Compound; Space group; Case; experimental value; Theory; Remark; Result
CoB(210) with an Al(100) overlayer; -; -; -; r2SCAN+rVV10; -; "work of separation 3.41 J/m²; shortest distance across 2.20 Å; contact potential -1.13 eV"
Fr2TlFeO4; I-4; -; -; r2SCAN+U; -; "energy above hull 32 meV/atom; density 7.55 g/cm³; formation energy with spin-orbit coupling -1.370 eV/atom"
PuCu2ErO2S2; P4mm; -; -; DFT-r2SCAN; -; "energy above hull 52 meV/atom; density 8.62 g/cm³"
ordered In0.125Ga0.875N; Cm; nitrogen on the indium site (N(In)); -; r2SCAN with HSE06 band edges; -; "zero phonon line (hole capture at charge 0) 1.90 eV; relaxation energy (hole capture at charge 0) 0.61 eV; mean phonon energy (hole capture at charge 0) 47 meV; lower bound on the Huang Rhys factor (hole capture at charge 0) 13.1; classical barrier to nonradiative capture (hole capture at charge 0) 0.68 eV; emission peak if radiative (hole capture at charge 0) 1.29 eV"
Tb3PmNa4S8; R-3m; -; -; r2SCAN shifted to the HSE06 gap; 4f levels left out; "onset of direct absorption at 1 per μm 3.84 eV; theoretical onset above band gap 0.70 eV; onset of direct absorption at 10 per μm 3.92 eV; direct absorption at 589 nm 0.00 per μm; efficiency of an ideal solar cell 0.5 μm thick by direct absorption 0.3 %"
NiSrH3; P63/mmc; -; -; r2SCAN, for the best-conducting or the mean polarisation; -; energy of the lowest plasmon for the best-conducting or the mean polarisation 1.62 eV
Ga4HgP4Se; R3m; -; -; DFT-r2SCAN; -; "shear modulus 43.9 GPa; Young's modulus 111 GPa; Poisson ratio 0.27; density 5.23 g/cm³; hydrostatic bulk modulus 78.8 GPa; universal anisotropy index 0.67"
W2MnRu3; P4/mmm; -; -; DFT-PBEsol; not the ground state; volume 13.7 Å³/atom
Ag2PbS2; P-3m1; -; -; DFT-PBEsol; -; energy of formation -0.23 eV/atom
Sn3InAu4; Pmm2; -; -; DFT-PBEsol; without LO-TO splitting; top optical phonon 175 cm-1
orthorhombic palladium monogermanide; -; -; -; LAK; -; energy of formation -0.29 eV/atom
LuPrO3; Pnma; -; -; DFT-r2SCAN; -; "electron density of states mass 3.6 m_e; effective density of conduction states at 300 K 1.7e+20 per cm³; distance to the next conduction band 0.00 eV; hole mass 2.1 m_e; hole density of states mass 3.4 m_e; effective density of valence states at 300 K 1.6e+20 per cm³"
Ti5SiSb3; P63/mcm; interstitial O; -; DFT-PBEsol; -; "binding energy of one added O atom 1.76 eV; volume that one added O atom takes up 13.0 Å³; change of the cell's net moment with one O atom added 0.00 μB"
HgLi2Br4; I-4; -; -; DFT-PBEsol; -; volume 28.3 Å³/atom
Be2InO6P; C2/c; -; -; DFT-r2SCAN; -; "electron density of states mass 0.62 m_e; effective density of conduction states at 300 K 1.2e+19 per cm³; distance to the next conduction band 1.66 eV; hole mass 2.5 m_e; hole density of states mass 10 m_e; effective density of valence states at 300 K 8.1e+20 per cm³"
LaAgW2O8 (silver lanthanum tungstate); C2/m; -; -; DFT-r2SCAN; -; "theoretical least direct gap 3.41 eV; theoretical band gap with spin-orbit coupling 3.18 eV"
SnBiCsTe3; P21/m; -; -; r2SCAN with spin–orbit coupling; -; r2SCAN gap with the coupling 0.50 eV
Ni3Ba; R-3m; -2% uniaxial strain along [0001]; -; DFT-HSE06; -; lowest optical phonon at the zone centre (negative if imaginary) -161.6 cm⁻¹
TiIr5Al4; P4/mmm; -; -; DFT-r2SCAN; -; "mean Bader basin volume (Ti) 9.1 Å³; mean Bader basin volume (Ir) 22.3 Å³; mean Bader basin volume (Al) 4.1 Å³"
YPtSb; F-43m; Pt vacancy, in the growth that favours it most; -; r2SCAN with HSE06 band edges; -; formation energy with Fermi level in mid gap 0.46 eV
Al10Ge2O19; Cmc21; -; -; DFT-r2SCAN; -; "electron density of states mass 0.74 m_e; effective density of conduction states at 300 K 1.6e+19 per cm³; distance to the next conduction band 1.12 eV; hole mass 8.3 m_e; hole density of states mass 8.4 m_e; effective density of valence states at 300 K 6.1e+20 per cm³"
WB4 (tungsten tetraboride); Immm; -; WB4 (P63/mmc): volume 7.42 Å³/atom (diffraction); MACE-MPA-0 (machine-learned potential); -; volume 8.6 Å³/atom
MgSb2Se4; C2/m; -; -; HSE06 with spin–orbit coupling; -; "undoped Seebeck coefficient (600 K) -426 μV/K; undoped Seebeck coefficient (900 K) -300 μV/K"
C2H3CuN4; P21/c; -; -; r2SCAN+rVV10; -; "electrons per atom (filled shells, H 1s) 0.5; band centre from the valence band top (filled shells, H 1s) -8.33 eV"
Al6CoRh5; Cmmm; -; -; HSE12; -; volume 12.7 Å³/atom
Pr3WO6(BO3); P63; -; -; DFT-r2SCAN; -; "electron mass (in the ab plane) 5.1 m_e; electron mass (along c) 2.0 m_e"
Cs3B12H12Br; R-3m; (01-12)-oriented surface, half a plane of Cs termination above 2 H; -; DFT-r2SCAN; -; surface energy 0.18 J/m2
CuNi2Co; R3m; -; -; DFT-r2SCAN; -; "shear modulus 84.7 GPa; Young's modulus 223 GPa; Poisson ratio 0.32; density 9.23 g/cm³; hydrostatic bulk modulus 204 GPa; universal anisotropy index 0.72"
Zn3IrCa; P4/nmm; (001)-oriented surface, Zn termination above 2 Ca and Ir and, on the other side, Zn termination above Ir; -; DFT-r2SCAN; -; "mean surface energy 1.31 J/m²; mean tensile surface stress averaged over directions 0.7 N/m"
TiBa2S4; Pnma; (100)-oriented surface, Ba termination above 2 S, S, Ti and BaS, from the bulk band edges; -; DFT-HSE06; -; surface ionization energy 5.76 eV
Sr3SeTe2; Immm; -; -; HSEsol; -; theoretical band gap 2.43 eV
MgZr3O; Pm-3m; -; -; MACE-MPA-0 (machine-learned potential); -; bulk modulus 117 GPa